First-principles data

When Ni2Pt2Cu (space group Immm) is calculated with r2SCAN, the quadrupole coupling size (Cu) is 4.27 MHz and the highest NQR line (Cu) is 2.20 MHz.
When MgAgBi (space group R3m) is calculated with r2SCAN+rVV10, the absorption of a small sphere in water (400 to 700 nm) is 12 μm²/μm³ and the absorption of a small sphere in water (700 to 1350 nm) is 3.4 μm²/μm³.
We ran r2SCAN+rVV10 shifted to the HSE06 gap on As2Se3 (space group P-1) and found that its refractive index at long wavelengths is 2.84, its electronic permittivity is 8.04, its refractive index at 589 nm is 3.23, its birefringence at long wavelengths is 0.154, its birefringence at 589 nm is 0.216 and its onset of direct absorption at 1 per μm is 2.28 eV. Measurements on As2Se3 (amorphous) find a refractive index of 2.9 (at 1060 nm, 298 K). Measurements on As2Se3 (phase not stated) find an electronic permittivity of 10.5 (along a, 300 K).
We ran r2SCAN on Ce2Mn3Cu9P7 (space group P-6) and found that its mean Bader basin volume (Ce) is 19.0 Å³, its mean Bader basin volume (Mn) is 11.3 Å³, its mean Bader basin volume (Cu) is 11.9 Å³ and its mean Bader basin volume (P) is 18.3 Å³.
When cubic Ca3PCl3 is calculated with r2SCAN+rVV10, the nearest neighbours (Ca–Cl) is 2.83 Å and the nearest neighbours (Ca–P) is 2.83 Å.
When B27 TiSi (+1% biaxial strain parallel to (001)) is calculated with HSE06, the theoretical band gap is 0.00 eV. In the lab, unstrained TiSi (Pnma) shows a band gap of 0 eV (metallic, no gap).
We ran r2SCAN-L on SrMoO4 (space group I41/amd) and found that its formation energy is -2.69 eV/atom. When SrMoO4 (I41/a) is measured, the formation enthalpy is -1561.1 kJ/mol, or -2.6966 eV/atom (298 K).
When Ca4TlPbN2 (space group Amm2) is calculated with r2SCAN, the colour CIELAB (L*) is 74, the colour CIELAB (a*) is 4, the colour CIELAB (b*) is 10 and the colour CIELAB (C*) is 11.
We ran r2SCAN on Pd4CuSb (space group Cmmm) and found that its mean Bader basin volume (Pd) is 16.2 Å³, its mean Bader basin volume (Cu) is 11.3 Å³ and its mean Bader basin volume (Sb) is 15.9 Å³.
We ran r2SCAN+U on KCeCu2F8 (space group I422) and found that its net magnetic moment is 0.08 μB/atom.
When a C8H10BaN2O7(11-1) slab (space group C2/c) (H2O (out of CH4O2N) termination above CH, C (out of CO), O (out of CO), H, BaCO, CH2ON (out of CH4O2N) and CON, from the bulk band edges) is calculated with r2SCAN+rVV10, the surface electron affinity is 1.89 eV.
When GdNiO3 (space group Pnma) is calculated with r2SCAN, the magnetisation is 1.74 T. In the lab, GdNiO3 (Pnma) shows a saturation moment per atom of 1.5 μB (powder, in a saturating field, 2 K, magnetization to 14 T).
When La6CoRu2Au (space group R3) is calculated with r2SCAN, the states at Fermi level with spin-orbit coupling is 0.55 per eV per atom.
We ran r2SCAN+rVV10 on C6H2CdN2O4 (space group P21/c) and found that its theoretical band gap is 2.44 eV.
When Ba2GaAl4Ge3 (space group P-4m2) is calculated with r2SCAN, the electrons per atom (filled shells, Al 3p) is 2.1, the band centre from the Fermi level (filled shells, Al 3p) is -4.33 eV, the electrons per atom (filled shells, Ge 4s) is 1.4, the band centre from the Fermi level (filled shells, Ge 4s) is -9.04 eV, the electrons per atom (filled shells, Ge 4p) is 3.2 and the band centre from the Fermi level (filled shells, Ge 4p) is -3.52 eV.
When CuSc6Se3S2 (space group C2/m) is calculated with r2SCAN, the shear modulus is 54.9 GPa, the Young's modulus is 136 GPa, the Poisson ratio is 0.23, the density is 4.55 g/cm³, the hydrostatic bulk modulus is 85.3 GPa and the universal anisotropy index is 0.46.
We ran r2SCAN on ZrCuIn (space group F-43m) (remark: doubtful: two programs disagree under PBEsol) and found that its refractive index at 193 nm is 1.369 and its extinction coefficient at 193 nm is 2.446.
When BaY2PtO5 (space group P4/mbm) (T = 600 K) is calculated with r2SCAN, the lattice thermal conductivity within one 100 nm grain (a) is 1.6 W/(m K), the lattice thermal conductivity within one 100 nm grain (b) is 1.6 W/(m K) and the lattice thermal conductivity within one 100 nm grain (c) is 2.2 W/(m K).
When Y5Zn2Se2 (space group Cmce) is calculated with r2SCAN, the volume is 24.3 Å³/atom.
When Ta3P6TeO24 (space group R3) is calculated with r2SCAN, the mean phonon frequency (Ta) is 179 cm-1, the mean phonon frequency (P) is 642 cm-1, the mean phonon frequency (Te) is 156 cm-1 and the mean phonon frequency (O) is 489 cm-1.
When CaGa2AlON3 (space group P63mc) is calculated with r2SCAN, the density is 4.65 g/cm³, the energy above competing phases is 68 meV/atom and the cohesive energy is 5.03 eV/atom.
When Pt/CdSe(0001) is calculated with r2SCAN with HSE06 band edges (remark: this method failed a lab check: a barrier's change between two contacts on one III–V crystal; this method failed a lab check: a barrier's change between two nitrides or other such compounds on Si or Ge), the electron barrier is -0.251 eV and the hole barrier is 1.67 eV. Experimentally, Pt on CdSe has a Schottky barrier for electrons of 0.37 eV (300 K, n-type, highest reported value).
We ran r2SCAN on Au2InSb (space group P21/m) (P21/m configuration, 60% heteroatomic pairs) and found that its density of states within about 0.4 eV of the Fermi level is 0.400 states/eV per atom.
We ran r2SCAN on Mn2Fe3Ni3 (space group P4/mmm) and found that its density is 7.83 g/cm³, its energy above competing phases is 20 meV/atom, its cohesive energy is 4.46 eV/atom and its states at Fermi level is 0.61 per eV per atom.